{"compound": "SnAu₂Ag₂", "space_group": "No. 127", "method": "r2SCAN", "colour parameter L*": 90, "CIELAB a* (+ red, − green)": 0.00, "color parameter b*": 5, "C* (CIELAB color)": 5}
{"compound": "Au₂Sr₈N", "space_group": "No. 12", "method": "r²SCAN+rVV10", "Au 5d orbital occupancy per atom": 9.9, "occupied Au 5d band center relative to the Fermi level [eV]": -4.83, "N 2p orbital occupancy per atom": 4.9, "occupied N 2p band center relative to the Fermi level [eV]": -2.19}
{"compound": "C16H4Br4N4", "space_group": "P-1", "system": "+1.2% biaxial strain in the (100) plane", "method": "rVV10", "remark": "doubtful", "electron band mass [m_e]": 2.99}
{"compound": "YCe₃La₂N₆", "space_group": "No. 12", "method": "r2SCAN", "D(EF) [per eV per atom]": 0.56}
{"compound": "Al₂W₃Ti₃", "space_group": "No. 155", "system": "(101̄0) slab, 8.2 Å thick film", "method": "optB88-vdW", "density of states N(E) averaged over approximately EF ± 0.2 eV [states/eV per atom]": 0.979}
{"compound": "Ca(PF6)F", "space_group": "P-1", "system": "neutral P vacancy, P-rich", "method": "r2SCAN", "E_f (unrelaxed) [eV]": 21.37, "net moment change [μB]": 1}
{"compound": "AuPdRhHf", "space_group": "No. 47", "method": "r2SCAN", "colour parameter L*": 82, "CIELAB a* (+ red, − green)": -1, "color parameter b*": -3, "C* (CIELAB color)": 3}
{"compound": "Rb2WCl6", "space_group": "C2/m", "method": "r²SCAN+U+rVV10", "Rb 4p orbital occupancy per atom": 6.0, "centre of gravity of the occupied Rb 4p states with respect to the top of the valence band [eV]": -9.52, "W 5d orbital occupancy per atom": 4.2, "Cl 3p orbital occupancy per atom": 5.5, "centre of gravity of the occupied Cl 3p states with respect to the top of the valence band [eV]": -2.53}
{"compound": "Sn3TeSe2", "space_group": "Immm", "method": "r²SCAN+rVV10", "occupied Te 5p band center relative to the Fermi level [eV]": -3.41, "Se 4p orbital occupancy per atom": 4.5, "occupied Se 4p band center relative to the Fermi level [eV]": -3.58}
{"compound": "TaNi₂Ga on ZnO(0001̄)", "method": "r2SCAN", "areal energy density of the interface [J/m^2]": -0.26}
{"compound": "Y2TeO6", "space_group": "P212121", "experimental value": "volume 13.08 Å³/atom (293 K, diffraction)", "method": "r2SCAN", "volume per atom [Å³ per atom]": 13.2}
{"compound": "Al(001)/NiSi₂(110) interface", "method": "r²SCAN+rVV10", "remark": "this method failed its lab check", "work of separation [J/m^2]": 2.07, "work of adhesion Wad (at most 2γ_metal) [J/m^2]": 2.07, "equilibrium wetting angle θeq [deg]": 43}
{"compound": "Mg2BiBr", "space_group": "Cmcm", "method": "r²SCAN+rVV10", "minimum Mg–Br interatomic distance [Å]": 2.53, "minimum Mg–Bi interatomic distance [Å]": 2.90}
{"compound": "ilmenite-type CuVO3", "space_group": "R-3", "system": "+3% uniaxial strain along [0001]", "method": "r2SCAN", "lattice parameter a [Å]": 4.903, "unit-cell edge length c [Å]": 14.48, "density [g/cc]": 5.369, "avg. NN distance rNN [Å]": 1.830, "shortest center-to-vertex distance in the O coordination polyhedron [Å]": 1.777, "distance from O to its farthest first-shell neighbor [Å]": 2.263}
{"compound": "W₂Ti₂N₃", "space_group": "No. 139", "method": "PET-OMat-S (machine-learned potential)", "volume per atom [Å³ per atom]": 10.8}
{"compound": "delta-tantalum(III) nitride", "experimental value": "a = 4.344 Å (NaCl type)", "method": "PBE0", "lattice parameter a [Å]": 4.381}